In4TeSe5 (No. 6) by r2SCAN+rVV10 -> formation energy from the elements -0.62 eV per atom
TlCl (Fm-3m), on the lattice of CsCl by PBE0 -> calculated band-gap energy 4.43 eV [observed: unstrained TlCl (Pm-3m): band gap = 3.22 eV (indirect)]
Tl2WSe4 (No. 62) by HSE -> calculated direct band gap 2.16 eV
MgFe2PdO6 (No. 146) by r2SCAN+U -> magnetic moment 0.00 Bohr magnetons per atom
K2Sc2Se3S (No. 6) by r2SCAN+rVV10 -> atomic volume 24.9 Å³/atom
Ga2TeSe (No. 160), nanosheet, 3 layers by PET-MAD-S 1.6+D3(BJ) (machine-learned potential) -> cleavage energy 0.31 J/m²
MoSeTe (R3m), sheet, 2 layers by PBE+D3(BJ) -> cleavage energy 0.64 J/m²
GeBi2Te4 (No. 166), nanosheet, 2 layers by r2SCAN+rVV10 -> cleavage energy 0.30 J/m²
YBiTe (P4/nmm) by r2SCAN+rVV10 -> formation energy from the elements -1.20 eV per atom
CsCl-type RhIn by DFT-LDA -> atomic volume 15.8 Å³/atom [observed: volume = 16.32 Å³/atom (diffraction)]
MgV2F6 (P-31m) by r2SCAN+U -> density ρ 3.84 g/cm³
LaAgCdP2 (P3m1) by r²SCAN -> electronic part of the relative permittivity (εel) 13.24, lowest Γ-point optical vibrational wavenumber 69 cm⁻¹, highest phonon frequency at Γ with the non-analytical term correction 290 cm⁻¹
AgFe2O4 (No. 10) by r2SCAN+U -> density ρ 4.95 g/cm³, signed distance to the hull of all other phases (positive above) 144 meV/atom, total density of states (TDOS) at EF 0.20 per eV per atom
Pt2Si (I4/mmm), -1% biaxial strain in the (001) plane by GGA-PBEsol -> electronic DOS in a window of about ±0.2 eV centered on the Fermi energy 0.239 states/eV per atom, mean Fermi speed 11.00 10⁵ m/s, ħω_p (directional average) 7.375 eV, free-carrier plasma energy in the ab plane 6.158 eV, c-axis unscreened plasma energy 9.344 eV, mean ρ0 × λ over crystal directions 10.82 10⁻¹⁶ Ω m²
zinc-blende GaSb (F-43m), at 2 GPa by CHGNet 0.3.0+D3(BJ) (machine-learned potential) -> atomic volume 27.1 Å³/atom
Co2ZnGe (Fm-3m) by r²SCAN -> maximum local magnetic moment 0.76 μB, Js 0.00 T, abs(P(EF)) 0.0 %, energy of the lowest non-ferromagnetic order relative to the ferromagnetic state -33 meV per magnetic atom